Calculated properties

Task: estimate the evGW@r2SCAN result for SnGeSSe in Pm.
Answer: computed smallest direct gap 1.090 eV

Task: estimate the DFT (PBEsol) result for aluminum telluride (Al2Te3) in I4_1md, #109.
Answer: lowest ω_opt(Γ) (< 0 if imaginary) 29.99 cm-1

Q: What does r2SCAN meta-GGA give for the (010) Zr3GeSi surface in Cmmm, #65?
A: The work function is 3.3 eV.

Task: estimate the r2SCAN meta-GGA result for yttrium iridium boride (YIr6B5) in C2/m, #12.
Answer: average Y Bader charge 1.88 e, average Ir Bader charge -0.54 e and average B Bader charge 0.27 e

Q: What does r2SCAN meta-GGA give for SrPd4In6 in I-42m?
A: The Pd quadrupolar coupling magnitude is 65.5 MHz and the highest nuclear quadrupole resonance frequency of palladium is 17.5 MHz.

Task: estimate the r2SCAN+rVV10 result for lanthanum scandium selenide (La6ScSe8) in Fm-3m, #225.
Answer: Vzz at the La nucleus 3.08 ×10²¹ V/m², La quadrupolar asymmetry parameter ηQ 0.47, La quadrupolar coupling magnitude 15.4 MHz, highest nuclear quadrupole resonance frequency of lanthanum 3.21 MHz and Vzz at the Sc nucleus 0.00 ×10²¹ V/m²

Q: What does r2SCAN+U give for lutetium tungsten oxide (LuWO4) in I4_1/a, #88?
A: The largest on-site spin moment (sphere-integrated) is 0.39 Bohr magnetons.

Task: estimate the r2SCAN+rVV10 result for La3RuBi intermetallic in P6_3/mmc, #194.
Answer: occupation n_6s per Bi atom 1.7, normalized first moment of the occupied Bi 6s projected density of states about EF -10.95 eV, occupation n_6p per Bi atom 3.6 and normalized first moment of the occupied Bi 6p projected density of states about EF -2.58 eV

Task: estimate the r2SCAN+rVV10 result for C4H10Cl2N2NiO2 in P2_1/c, #14.
Answer: energy above the convex hull 186 meV/atom, cohesive energy per atom 4.16 eV atom⁻¹ and theoretical density 1.78 g/cc

Q: What does WC give for magnesium aluminum nitride (Mg6Al2N) in Fm-3m, #225?
A: The lowest ω_opt(Γ) (< 0 if imaginary) is 115.7 cm-1.

Task: estimate the r2SCAN meta-GGA result for CuAu2Zn intermetallic in I-4m2, #119.
Answer: D(EF) with spin-orbit interaction 0.29 per eV per atom

Task: estimate the r2SCAN+SOC result for neodymium bismuth nitride (Nd2BiN) in P4/nmm, #129 (remark: The undoped crystal's own electrons and holes change the coefficient by 10 μV/K or more up to 10²⁰ per cm³ at 300 K, up to 10²¹ at 600 K and up to 10²¹ at 900 K, and the second set's often at heavier doping and lower temperature too. Those values, of which some even have their sign reversed, hang on the overlap, and on giving electrons and holes the same relaxation time. r2SCAN can close a real gap. In the DFT code and without spin-orbit coupling, HSE06 gives these bands no gap).
Answer: intrinsic carrier density at 300 K 1.8e+20 cm⁻³, intrinsic carrier density at 600 K 2.3e+20 cm⁻³ and intrinsic carrier density at 900 K 2.9e+20 cm⁻³

Task: estimate the r2SCAN+U result for ErFeO3 orthoferrite.
Answer: mh* (∥ a) 2.5 m₀, c-axis hole mass mh,c 2.9 m₀ and hole effective mass along b 5.2 m₀

Task: estimate the r2SCAN+SOC result for mobile holes (h⁺) in Ba3Sc2O5Se in P4/mmm, #123.
Answer: peak relaxation-time-normalized power factor at 300 K 4.6 ×10¹⁰ W/(m K² s), peak relaxation-time-normalized power factor at 600 K 17 ×10¹⁰ W/(m K² s) and peak relaxation-time-normalized power factor at 900 K 29 ×10¹⁰ W/(m K² s)

Q: What does DFT (PBEsol) give for a neutral P vacancy (site 1 of 6) in Nb4AsP3 in Pm (32-atom cell, from the pure elements)?
A: The formation energy is 4.4 eV.

Task: estimate the HSE06 hybrid DFT result for RbSiS3 in P-1, #2.
Answer: computed band gap 3.3 eV

Task: estimate the SevenNet-l3i5 (machine-learned potential) result for ordered AgCd0.5Zn1.5GaS4 in P1, #1.
Answer: volume per atom 22 Å3/atom

Task: estimate the r2SCAN, harmonic result for manganese cobalt germanide (Mn3Co4Ge) in I4/mmm, #139.
Answer: upper limit of the r2SCAN phonon spectrum 322 cm-1, minimum r2SCAN phonon frequency at cell-doubling zone-boundary points (negative if imaginary) 119 cm-1, upper bound over lower bound of the lowest forbidden phonon frequency range (DFT-r2SCAN, 1 if there is none) 1 and harmonic vibrational heat capacity per unit volume at 298 K calculated with r2SCAN 3.251 MJ/(m³·K)

Task: estimate the r2SCAN+SOC result for indium monoselenide (InSe) in I4/mmm, #139 (remark: The undoped crystal's own electrons and holes change the coefficient by 10 μV/K or more up to 10²⁰ per cm³ at 300 K, up to 10²⁰ at 600 K and up to 10²⁰ at 900 K, and the second set's often at heavier doping and lower temperature too. Those values, of which some even have their sign reversed, hang on the overlap, and on giving electrons and holes the same relaxation time. r2SCAN can close a real gap. HSE06 gives these bands a gap of 0.13 eV).
Answer: intrinsic a-axis conductivity per unit relaxation time (σa/τ) at T = 300 K 6.5 ×10¹⁸ per Ω m s, intrinsic a-axis conductivity per unit relaxation time (σa/τ) at T = 600 K 10 ×10¹⁸ per Ω m s, intrinsic a-axis conductivity per unit relaxation time (σa/τ) at T = 900 K 16 ×10¹⁸ per Ω m s, σcc/τ at zero doping and T = 300 K 13 ×10¹⁸ per Ω m s, σcc/τ at zero doping and T = 600 K 22 ×10¹⁸ per Ω m s and σcc/τ at zero doping and T = 900 K 33 ×10¹⁸ per Ω m s

Task: estimate the r2SCAN+rVV10 result for rubidium telluride (RbTe4) in Pbcm, #57.
Answer: magnetic moment 0.0 μ_B/atom

Q: What does r2SCAN+SOC give for C10H12O4 in P2_1, #4?
A: The Eg (r2SCAN+SOC) is 5.60 eV.

In the lab, unstrained InAs (F-43m) shows a volume of 27.79 Å³/atom (diffraction).
Task: estimate the SCAN+rVV10 result for WZ indium arsenide ((10-10) biaxial strain, ε = -0.8%).
Answer: volume per atom 28 Å3/atom

Task: estimate the HSE06 hybrid DFT result for sodium manganese indium selenide (Na3Mn2InSe6) in C2/m, #12.
Answer: computed band gap in one spin channel 2.46 eV

Task: estimate the r2SCAN+SOC result for rubidium copper vanadium sulfide (Rb2CuVS4) in Fddd, #70 (remark: The undoped crystal's own electrons and holes change the coefficient by 10 μV/K or more up to 10¹⁸ per cm³ at 900 K, and the second set's often at heavier doping and lower temperature too. Those values hang on the gap, and on giving electrons and holes the same relaxation time. r2SCAN usually makes a gap too narrow).
Answer: intrinsic a-axis conductivity per unit relaxation time (σa/τ) at T = 900 K 0.0045 ×10¹⁸ per Ω m s and intrinsic electrical conductivity in the b direction divided by the relaxation time at 900 K 0.00091 ×10¹⁸ per Ω m s